DFT results

compound, space group, case, method, remark, result, lab value
Pa8Ni6In, "R-3, #148", -, HSE06, -, volume 19.5 Å³ per atom, -
AgGa2S4, "I4/mmm, #139", -, PBE, -, volumetric mass density 3.957 g/cm3; cell parameter a 4.883 Å, -
layered LiCoO2, R-3m, -, PBEsol, -, "lowest Γ-point phonon frequency excluding acoustic modes (imaginary reported as negative) 241.9 cm-1; lattice thermal conductivity at 300 K, averaged over x, y and z 28.29 W/m·K; phonon thermal conductivity κph in the plane normal to c at 300 K 38.64 W/m·K; c-axis lattice thermal conductivity at 300 K 7.601 W/m·K; average κL at 300 K (isotopically pure) 28.77 W/m·K", "thermal conductivity 4 W/(m K) (polycrystal, 280 K, steady-state)"
SrCuSeF, P4/nmm, -, r2SCAN+rVV10, -, modulus of rigidity (G) 31 GPa; Young's modulus 80 GPa, -
TiTaAl2, "Pmmm, #47", -, PBEsol, -, lowest Γ-point phonon frequency excluding acoustic modes (imaginary reported as negative) 91.89 cm-1; electron-phonon interaction constant lambda 0.461; mean free path of electrons at 300 K 6.362 nm, -
rhombohedral graphite (C), R-3m, -, r2SCAN+D3, -, E_form 0.00 eV per atom, "C (diamond, Fd-3m): formation enthalpy 1.88 kJ/mol (298 K)"
Hg3AlCl4, "P-1, #2", -, r2SCAN+D4, -, magnetization M 0.00 μ_B/atom, -
Zn2SnSiSb4, "I-4, #82", start: r²SCAN, derived from G₀W₀@r2SCAN, -, computed absolute deviation of the G₀W₀ quasiparticle gap from 0.8 eV 0.08 eV, -
BaMnO2, "P3121, #152", "double counting: following, kelvin: 600", "PBEsol+DMFT at 600 K, paramagnetic", -, "DMFT band gap in the paramagnetic phase 2.6 eV; max. long-lived local moment mz (DMFT, PM phase) 4.7 Bohr magnetons; maximum root-mean-square z component of the instantaneous local moment in DMFT 4.77 Bohr magnetons", -
cubic BAs, F-43m, -1.2% biaxial strain in the (001) plane, GW (G₀W₀@PBE), -, computed Eg^dir 4.034 eV, "unstrained BAs (F-43m): smallest direct gap 4.12 eV (298 K, ellipsometry)"
NiRhBe2, "Fm-3m, #225", spin polarization neglected, r2SCAN, -, volumetric mass density 7.75 g/cm3; cohesive energy per atom 5.03 eV per atom; density of states at the Fermi level 0.27 per eV per atom, -
ZnBe2S3, "Pmn21, #31", carriers: holes, a thermal average over PBEsol's bands (fitted to HSE06's), -, hole conductivity effective mass (HSE06 bands) 0.645 m₀, -
Cs3Sb, "P63/mmc, #194", -, PBE, doubtful: the gap is so narrow that the bands may be crossed or inverted, computed electronic band gap 0.08 eV, "Cs3Sb (cubic, approximately NaTl type): band gap 1.6 eV (p-type)"
Al, -, +1% isotropic strain within the (110) plane, RPBE, "doubtful: the k-mesh, or the interpolation on it, may be too coarse", volume 16.8 Å³ per atom, unstrained Al (Fm-3m): volume 16.41 Å³/atom (diffraction)
HfTaC2, "P4/mmm, #123", 1:1 superlattice, PBEsol, -, "directionally averaged resistivity–mean free path product 9.680 10⁻¹⁶ Ω m²; basal-plane resistivity scaling figure of merit (ρ0λ) 10.11 10⁻¹⁶ Ω m²; ρ0 × λ (∥ c) 8.929 10⁻¹⁶ Ω m²; νH 0.200; speed of sound (longitudinal, polycrystalline) 6.552 km s⁻¹; polycrystalline shear wave velocity 4.013 km s⁻¹", -
cristobalite-type BPO4, -, -, AM05, -, computed Eg^dir 7.554 eV, -